{"formula": "rocksalt CaSe", "xc": "r²SCAN+rVV10", "volume per atom [Å3/atom]": 26}
{"formula": "rock-salt PbSe", "sg": "Fm-3m", "xc": "DFT-PBE", "volume per atom [Å3/atom]": 30, "measured": "volume 28.71 Å³/atom (diffraction)"}
{"formula": "BeSO₄", "sg": "I-4", "xc": "DFT (LDA)", "volume per atom [Å3/atom]": 11, "measured": "volume 11.59 Å³/atom (diffraction)"}
{"formula": "L1₁-ordered CuPt", "case": "at a pressure of 20 GPa", "xc": "DFT-PBE", "volume per atom [Å3/atom]": 13}
{"formula": "KNaCd2P2", "sg": "Pnnm", "xc": "DFT (r2SCAN)", "volume per atom [Å3/atom]": 26}
{"formula": "LiBO2", "sg": "P21/c", "xc": "DFT (r2SCAN)", "volume per atom [Å3/atom]": 9, "measured": "volume 9.26 Å³/atom (diffraction)"}
{"formula": "dolomite MgCaC₂O₆", "case": "at a pressure of 4 GPa", "xc": "DFT-PBEsol", "volume per atom [Å3/atom]": 10, "measured": "MgCaC2O6 (R-3) at ambient pressure: volume 10.72 Å³/atom (diffraction)"}
{"formula": "V3Sn", "sg": "Cmcm", "case": "no spin", "xc": "DFT (r2SCAN)", "volume per atom [Å3/atom]": 15, "measured": "V3Sn (Pm-3n): volume 15.23 Å³/atom (diffraction)"}